Crystal  Symmetry  Case  Method  Remark  Result  expt.
Lu3TaO7  Pnma  -  DFT-r2SCAN  -  r2SCAN gap without the coupling 3.93 eV  -
calcium lanthanum titanium oxide (CaLa₃Ti₄O₁₂)  Pm  -  r2SCAN+U  -  mean Bader charge (Ca) 1.61 e; mean Bader charge (La) 2.12 e; mean Bader charge (Ti) 2.13 e; mean Bader charge (O) -1.38 e  -
barium nickel silicide (BaNiSi)  P4/nmm  -  r2SCAN+rVV10  -  formation energy -0.5 eV/atom  -
IrSbSe₄  C2/m  -  r2SCAN+rVV10  -  field gradient Vzz (Sb) -10.3 ×10²¹ V/m²; field gradient's asymmetry (Sb) 0.55; quadrupole coupling size (Sb) 136 MHz; highest NQR line (Sb) 38.7 MHz  -
cesium palladium arsenide (Cs₂PdAs)  Cmcm  -  r2SCAN+rVV10  -  volume 33 Å³/atom  -
YPd2Pt3  P6/mmm  -  DFT-r2SCAN  -  mean Bader basin volume (Y) 15.3 Å³; mean Bader basin volume (Pd) 16.6 Å³; mean Bader basin volume (Pt) 19.6 Å³  -
KAl7Si2F30  R-3  -  DFT-r2SCAN  -  volume 11 Å³/atom  -
LaAsO4  I41/amd  -  r2SCAN shifted to the HSE06 gap  -  refractive index at long wavelengths 1.79; electronic permittivity 3.21; refractive index at 589 nm 1.81; birefringence at long wavelengths 0.073; birefringence at 589 nm 0.075; Abbe number 53  -
HgZn2S3  P21  -  DFT-r2SCAN  -  formation energy -0.7 eV/atom  -
indium gallium oxide (InGaO₂)  R3̄m  -  MACE-MPA-0 (machine-learned potential)  -  volume 13 Å³/atom  -
C₁₀H₆Br₂Cl₄CuN₂  C2/c  -  DFT-HSE06  -  sizes of the largest moments within atomic spheres (Cu) 0.68 μB  -
magnesium silicide (Mg₂Si)  P4/nmm  -  DFT-r2SCAN  -  field gradient Vzz (Si) -1.16 ×10²¹ V/m²; field gradient's asymmetry (Si) 0.00  -
a-AlNbO₄/InAs insulator-semiconductor interface  -  -  dielectric-dependent PBE0  a learned potential made the glass; this method failed its lab check  calculated insulator gap 5.868 eV  -
intermetallic SrCu₂Bi₂  P2₁/m  -  r2SCAN+rVV10  -  colour CIELAB (L*) 73; colour CIELAB (a*) 0.00; colour CIELAB (b*) -3; colour CIELAB (C*) 4  -
BaSr2Ag2  P21/m  -  DFT-r2SCAN  -  formation energy -0.2 eV/atom  -
Pb3HgSe3Te  R3m  -  DFT-r2SCAN  -  electron effective mass 0.19 m_e  -
yttrium platinum boride (Y₂Pt₆B)  P3̄m1  -  DFT-r2SCAN  -  electrons per atom (filled shells, Y 4d) 2.1; band centre from the Fermi level (filled shells, Y 4d) -3.51 eV; electrons per atom (filled shells, Pt 5d) 9.0; band centre from the Fermi level (filled shells, Pt 5d) -3.50 eV; electrons per atom (filled shells, B 2p) 2.5; band centre from the Fermi level (filled shells, B 2p) -5.86 eV  -
Li2SeO4·H2O  P21  electrons  HSE06 with spin–orbit coupling  -  Seebeck coefficient at 900 K (doping 1e+18 per cm³) -585 μV/K; Seebeck coefficient at 900 K (doping 1e+19 per cm³) -387 μV/K; Seebeck coefficient at 900 K (doping 1e+20 per cm³) -198 μV/K; Seebeck coefficient at 900 K (doping 1e+21 per cm³) -55 μV/K  -
titanium aluminum silicide (Ti₂AlSi₃)  Amm2  -  DFT-PBEsol  -  density 4.00 g/cm³; energy above competing phases 4 meV/atom; states at Fermi level 0.35 per eV per atom  -
ferroelectric LiNbO₃  -  substitutional Co impurity at the Li site (Co_Li), at the chemical potential limit most favorable to the defect  r2SCAN with HSE06 band edges  further charges may be stable  formation energy with Fermi level in mid gap -0.96 eV  -
InP  P63/mmc  -  DFT-HSE06  -  calculated band gap 0.0 eV  InP (phase not stated): band gap 1.34 eV (direct, optical)
La₄AuAsSe₂  P2/m  -  r2SCAN+rVV10  metallic, and in good metals electrons carry most of the heat  bulk over shear modulus 2.45; longitudinal sound speed 3.90 km/s; transverse sound speed 2.00 km/s; mean sound speed 2.24 km/s; Debye temperature 218 K; minimum lattice thermal conductivity 0.47 W/(m K)  -
Bi₄Te₅S  Cm  hole-type charge carriers  r2SCAN with spin–orbit coupling  The undoped crystal's own electrons and holes change the coefficient by 10 μV/K or more up to 10¹⁹ per cm³ at 300 K, up to 10²⁰ at 600 K and up to 10²⁰ at 900 K, and the second set's often at heavier doping and lower temperature too. Those values, of which some even have their sign reversed, hang on the gap, and on giving electrons and holes the same relaxation time. r2SCAN usually makes a gap too narrow. HSE06 gives these bands a gap of 0.04 eV  Seebeck coefficient at 900 K (doping 1e+18 per cm³) -6 μV/K; Seebeck coefficient at 900 K (doping 1e+19 per cm³) 9 μV/K; Seebeck coefficient at 900 K (doping 1e+20 per cm³) 121 μV/K; Seebeck coefficient at 900 K (doping 1e+21 per cm³) 99 μV/K  -
beta-Li₃TaO₄  C2/c  -  DFT-HSE06  -  calculated least direct gap 6.31 eV  smallest direct gap 4.85 eV (diffuse reflectance)
glassy Si₂N₂O  -  substitutional Ir impurity at the Si site (Ir_Si)  DFT-HSE06  this method missed its lab check in oxides; a learned potential made the glass; often inside a band  standard deviation over sites of the vertical level above valence band (charge 0 to +1) 0.39 eV  -
C15H21BrO2  P21  -  r2SCAN+rVV10  -  energy above hull 132 meV/atom; cohesive energy 4.60 eV/atom; density 1.60 g/cm³  -
Hf3SSe2Te3  P3m1  -1.5% biaxial strain in the (0001) plane  rVV10  without LO-TO splitting  highest zone-center phonon 277 cm-1  -
double perovskite La₂ZnMnO₆  -  -  DFT-HSE06  -  sizes of the largest moments within atomic spheres (Mn) 2.63 μB  -
NaAg₂ICl₈  P2/m  -  r2SCAN+rVV10 shifted to the HSE06 gap  -  calculated onset above band gap 0.08 eV; onset of direct absorption at 10 per μm 1.67 eV; direct absorption at 589 nm 1.2 per μm; efficiency of an ideal solar cell 0.5 μm thick by direct absorption 24.8 %  -
Na3NdEr2Se6  C2/m  -  r2SCAN+rVV10  -  hole mass (along b) 0.61 m_e; hole mass (along a) 0.62 m_e; hole mass (normal to the ab plane) 2.3 m_e  -
orthorhombic BaZnOS(010) deposited on TiSi2-type RuAl₂(001)  -  -  r2SCAN+rVV10 with HSE06 band edges  -  valence offset (film less substrate) -3.00 eV; conduction offset (film less substrate) -0.21 eV  -
AlB2-type YB₂  -  -  DFT-r2SCAN  -  states at the Fermi level per eV per atom of its element (Y 4d) 0.54; states at the Fermi level per eV per atom of its element (B 2p) 0.14  -